Laboratory data

compound	volume of the conventional unit cell (experimental)
Ba2Eu2ZnPtO8 (Pnma, Z = 4, diffraction)	801.7 Å³, or 14.32 Å³ per atom
Fe3Si (BiF3 type, Fm-3m, Z = 4)	180.5 Å³, or 11.28 Å³ per atom